r2SCAN, Reuss's bound at 300 K run on NdBO3 (space group Pnma, orthorhombic) finished: r2SCAN-calculated K_Reuss at 300 K = 113.7 GPa
DFT (r2SCAN) run on CuTlInGa3 (space group P4/nmm, tetragonal) finished: mean atomic volume = 20.8 Å³ per atom
DFT (PBE) run on TiOsSi (space group P-62m, hexagonal) finished: net spin moment = 0.00 μ_B/atom
DFT (r2SCAN) run on NaInF4 (space group P1, triclinic) finished: mean atomic volume = 11.1 Å³ per atom
hybrid DFT (HSE06) run on PbCdOCl2 (space group C2/m) finished: ΔEf = -1.21 eV/atom
r2SCAN+U run on Mn3O2F2 (space group P-4m2, tetragonal) finished: net spin moment = 0.00 μ_B/atom
DFT (r2SCAN) run on TiMn6Ge6 (space group Immm, orthorhombic) finished: mean atomic volume = 14.0 Å³ per atom
DFT (r2SCAN) run on Sn2Sb3Te2 (space group R-3m) finished: ΔEf = 0.00 eV/atom
rev-vdW-DF2 run on ordered Sn0.5Ge0.5Se (space group Pmc21, orthorhombic), 2D sheet, 2 monolayers (remark: doubtful) finished: cleavage energy Ecl = 0.52 J/m²
DFT (r2SCAN) run on Rb2Li3In3O7 (space group P31m, trigonal) finished: ΔEf = -1.79 eV/atom
r2SCAN+rVV10 run on Ba2AuInO5 (space group P4/mmm, tetragonal) finished: ΔEf = -2.05 eV/atom
DFT (PBEsol) run on sinoite (Si2N2O), under uniaxial strain of +3% in the [010] direction finished: unit cell dimension a = 8.860 Å, cell parameter along the b axis = 5.687 Å, cell parameter along the c axis = 4.853 Å, theoretical density = 2.721 g/cm³, mean nearest-neighbor separation = 1.671 Å, minimum first-shell coordination distance d_min of Si = 1.632 Å; vs experimental value: Si2N2O (Cmc21): a = 8.871, b = 5.491, c = 4.85 Å (diffraction, on the paper's own axes); unstrained Si2N2O (orthorhombic, Cmc21): density = 2.81 g/cm³ (theoretical (full) density)
PET-OMat-S+D3(BJ) (machine-learned potential) run on HfSe2, sheet, two layers, parallel, Se over Se finished: binding energy per unit area between the two layers = 0.247 J/m²
Boltzmann equation in PET-MAD, on a structure that the potential relaxed and DFT didn't run on ordered Ba0.5Ca0.5As (space group P-6m2, hexagonal), temperature: 300 finished: orientationally averaged κph at T = 300 K from the BTE with MLIP force constants = 3.95 W/m·K, lattice thermal conductivity along the most conductive direction at 300 K from the Boltzmann transport equation with a machine-learned potential = 4.21 W/m·K, MLIP-BTE phonon thermal conductivity at 300 K, minimised over all directions = 3.45 W/m·K, anisotropy factor κ_lat(max)/κ_lat(min) at T = 300 K from the BTE with MLIP force constants = 1.22, isotropic average of κl at 300 K in the absence of isotopic disorder (MLFF-based Boltzmann transport calculation) = 3.97 W/m·K, mode-averaged relative phonon linewidth ⟨Γ/ω⟩ (MLFF + BTE, 300 K) = 2.3 %
DFT (r2SCAN) run on V2SbAsO6 (space group R3, rhombohedral) finished: net spin moment = 0.00 μ_B/atom
DFT (PBE) run on DyPtAuIn (space group F-43m, cubic) (remark: 4f levels left out) finished: calculated bandgap energy = 0.00 eV
MACE-MPA-0 (machine-learned potential) run on rock-salt TiN finished: mean atomic volume = 9.5 Å³ per atom; vs experimental value: volume = 9.51 Å³/atom (diffraction)
DFT (PBEsol) run on lonsdaleite Si finished: unit cell dimension a = 3.826 Å, cell parameter along the c axis = 6.326 Å, theoretical density = 2.326 g/cm³, mean nearest-neighbor separation = 2.348 Å, minimum first-shell coordination distance d_min of Si = 2.348 Å, longest Si bond length in the first coordination shell = 2.366 Å; vs experimental value: a = 3.8, c = 6.28 Å (δ-Si, α-La type, decompressed from β-Si); Si (cubic, Fd-3m): density = 2.33 g/cm³ (298 K)
DFT (PBEsol) run on Nb2CP MAX phase finished: theoretical density = 7.127 g/cm³, mean nearest-neighbor separation = 2.297 Å, unit cell dimension a = 3.266 Å, cell parameter along the c axis = 11.54 Å, mean distance between the phosphorus site and the 6 closest atoms = 2.563 Å; vs experimental value: density = 7.09 g/cm³ (theoretical density from lattice parameters), a = 3.28, c = 11.5 Å (powder)
Boltzmann equation in PET-MAD, on a structure that the potential relaxed and DFT didn't run on YCuO2 (space group P63/mmc, hexagonal), temperature: 300 finished: orientationally averaged κph at T = 300 K from the BTE with MLIP force constants = 23.11 W/m·K, lattice thermal conductivity along the most conductive direction at 300 K from the Boltzmann transport equation with a machine-learned potential = 27.22 W/m·K, MLIP-BTE phonon thermal conductivity at 300 K, minimised over all directions = 21.05 W/m·K, anisotropy factor κ_lat(max)/κ_lat(min) at T = 300 K from the BTE with MLIP force constants = 1.29, isotropic average of κl at 300 K in the absence of isotopic disorder (MLFF-based Boltzmann transport calculation) = 23.41 W/m·K, mode-averaged relative phonon linewidth ⟨Γ/ω⟩ (MLFF + BTE, 300 K) = 1.7 %
r2SCAN+rVV10 run on LaZn2P2 (space group P-3m1, trigonal) finished: calculated bandgap energy = 0.00 eV
rev-vdW-DF2 run on (C2N4Cl2)(Cl2) (space group P-1, triclinic) finished: theoretical density = 1.95 g/cm³
DFT (r2SCAN) run on Tm(SeO3)Br (space group P21/m, monoclinic) (remark: 4f levels left out) finished: calculated bandgap energy = 4.56 eV
DFT (PBE) run on wurtzite GaP (space group P63mc) finished: calculated bandgap energy = 1.27 eV; vs experimental value: GaP (P63mc): band gap = 2.19 eV (nanostructure, film, 10 K, photoluminescence excitation)
DFT (PBE) run on TiSiO4 (space group P-421m) finished: orientationally averaged electronic relative permittivity εr,∞ = 5.890, static refractive index n(0) averaged over directions = 2.427
DFT (r2SCAN) run on BaGe4 (space group I4/mmm) finished: spectral width of the hyperbolic region = 0.00 eV, C* = 1, L* value = 79, redness (a*) = 0.00, CIELAB yellow-blue coordinate b* = -1, smallest eigenvalue of the plasma frequency tensor = 3.95 eV
DFT (r2SCAN) run on LaRhSn2 (space group Cmcm) finished: K0 = 87 GPa
DFT (r2SCAN) run on MgNiN (space group P4/mmm, tetragonal) finished: theoretical density = 4.69 g/cm³, energy above the convex hull of competing phases = 69 meV atom⁻¹, atomisation energy per atom = 4.16 eV/atom, density of states at the Fermi level = 0.34 per eV per atom
r2SCAN+U run on Ba2MnTaO6 (space group I4/mmm) finished: theoretical density = 7.48 g/cm³
PBE+D3(BJ) run on Y2C2IBr (space group Cm), sheet, 1 layer (remark: doubtful) finished: cleavage energy Ecl = 0.29 J/m²
hybrid DFT (HSE06) run on KGe3NbO9 (space group P-6c2, hexagonal) finished: calculated Eg^dir = 5.24 eV
DFT (PBEsol) run on TaSi2C3 (space group I-4m2, tetragonal) (remark: doubtful: differences from other cells or methods may come from unequal k-meshes, smearings or other settings) finished: average linear thermal expansion coefficient at 300 K = 1.489 ppm/K, Grüneisen parameter at 300 K = 0.400